Simulation summary

Crystal	Space group	Theory	Atomic volume [A^3/atom]	experiment
BiAlBr6	P-1	r2SCAN+rVV10	33	volume = 33.22 Å³/atom (diffraction)
Mg3TeO6	R3	HSE06	11	-